Simulation summary

We ran HSE06 on In on Hf's site next to N on O's site in monoclinic HfO2 [P21/c] (remark: shallow levels aren't counted) and found that its highest stable q is 4 e and its q_min (most negative stable charge) is -2 e.
We ran r2SCAN+rVV10 with HSE06 band edges on a vacancy on the barium sublattice in Ba2CaAl2P4 [No. 12] (in the growth environment that most promotes this defect) (remark: further charges may be stable) and found that its formation energy (E_F = E_g/2) is 1.74 eV.
When InAlS3 [No. 36] is calculated with r2SCAN+rVV10, the In-projected ⟨ω_ph⟩ is 128 cm^-1, the Al-projected ⟨ω_ph⟩ is 253 cm^-1 and the S-projected ⟨ω_ph⟩ is 256 cm^-1.
We ran HSE06+D3 on ordered Cd0.25Zn0.75S [No. 215] and found that its magnetic moment is 0.00 μ_B/atom.
When Fd-3m La2Zr2O7(110) covered by Pnma CaZrO3(100) is calculated with r2SCAN+rVV10, the W_sep is 1.06 J/m2, the closest atomic contact across the interface is 2.15 Å and the dipole-induced potential shift at the interface is 0.31 eV.
When Ca4Ta2O9 [No. 165] is calculated with r2SCAN shifted to the HSE06 gap, the ordinary index n_o at 589 nm (E ⊥ c) is 1.94 and the RI at 589 nm (along c) is 1.88.
When a (101) film of Fe3Pt2Pd (thickness ≈ 10 Å, indexed as {301} in the underlying tetragonal cell, Co substituted for the outermost Pt) is calculated with HSE06, the density of states N(E) averaged over approximately E_F ± 0.2 eV is 0.362 states/eV per atom, the degree of spin polarisation around E_F is -33.64 % and the largest atomic spin magnetic moment is 3.466 μ_B.
When Na6ZnBr8 [No. 225] is calculated with r2SCAN+rVV10, the distance to the convex hull is 21 meV per atom, the cohesive energy is 2.98 eV/atom and the ρ_calc is 3.51 g/cm3.
When δ-Ho2Si2O7 [No. 62] (for T = 600 K) is calculated with r2SCAN, the κ_L along a is 2.5 W/(m·K), the lattice thermal conductivity along [010] is 3.2 W/(m·K) and the phonon thermal conductivity parallel to c is 3.0 W/(m·K).
We ran r2SCAN with hybrid band edges on the 4H-SiC–amorphous La0.5Sr0.5O0.76N0.33 interface (remark: a learned potential made the glass; this method failed a lab check: barrier for electrons) and found that its electron barrier height is -0.683 eV.
We ran r2SCAN on ZrNiRuAl [No. 216] and found that its bulk modulus B is 177 GPa.
We ran r2SCAN+rVV10 on Zr5P2S4 [R-3m] and found that its minimum Zr–P interatomic distance is 2.55 Å and its minimum Zr–S interatomic distance is 2.56 Å.
We ran r2SCAN+rVV10 on F-43m LiZnP(110) covered by I4/mmm ZrAl3(101) (remark: this method failed a lab check: work of separation) and found that its W_sep is 1.69 J/m2.
When Lu2CrTh3O12 [No. 65] (temperature: 300) is calculated with r2SCAN, the highest principal lattice thermal conductivity (LTC) at room temperature from an r2SCAN phonon BTE calculation is 7.16 W/(m·K), the directionally averaged lattice thermal conductivity κ_l at room temperature for a monoisotopic composition (Peierls–Boltzmann equation, r2SCAN) is 5.51 W/(m·K), the r2SCAN BTE 4ph share of heat-carrying phonon scattering at room temperature is 7.3 %, the thermal-conductivity-weighted median phonon mean free path at room temperature from r2SCAN BTE calculations is 16.4 nm, the phononic thermal conductivity κ_ph parallel to the crystallographic a axis at room temperature from the BTE at the r2SCAN level is 7.16 W/(m·K) and the κ_lat,b (300 K, BTE, r2SCAN) is 7.09 W/(m·K).
We ran HSE06 on Pt5Al3 [Cmmm] and found that its calculated energy band gap is 0.00 eV.
When CdI2-type GeI2 [P-3m1] is calculated with GLLB-SC, the calculated energy band gap is 3.06 eV. When GeI2 (P-3m1) is measured, the band gap is 2.59 eV (optical measurement).